Simulation summary

compound  symmetry  case  observed  theory  result
monoclinic Cs2YGaCl6 (cesium yttrium gallium chloride)  P21/c  -  -  r2SCAN+rVV10  principal component of the electric field gradient at the cesium site 2.94 ×10²¹ V/m²; EFG asymmetry parameter η at the Cs site 0.57; Cs quadrupolar coupling constant CQ (absolute value) 0.244 MHz; maximum cesium nuclear quadrupole resonance (NQR) frequency 0.051 MHz; principal component of the electric field gradient at the yttrium site 0.33 ×10²¹ V/m²; EFG asymmetry parameter η at the Y site 0.85
rutile iron difluoride  P42/mnm  -  C11 = 126.5 GPa (1.5 K), C12 = 98.7 GPa (at 1.5 K), C13 = 93 GPa (at 1.5 K)  r2SCAN meta-GGA  polycrystalline shear modulus G 34.9 GPa; polycrystalline Young's modulus E 94.8 GPa; aggregate Poisson's ratio 0.358; C11 127 GPa; C12 99.8 GPa; C13 95.4 GPa
LaScO2Se  Cmcm  +3.6% uniaxial strain along [100]  -  MACE-MPA-0 (machine-learned potential)  E_strain 10.68 meV atom⁻¹; uniaxial normal stress (compression negative) 5.239 GPa
TiNb3B4  Pmm2  -  -  vdW-DF3-opt1  electronic DOS in a window of about ±0.2 eV centered on the Fermi energy 0.283 states/eV per atom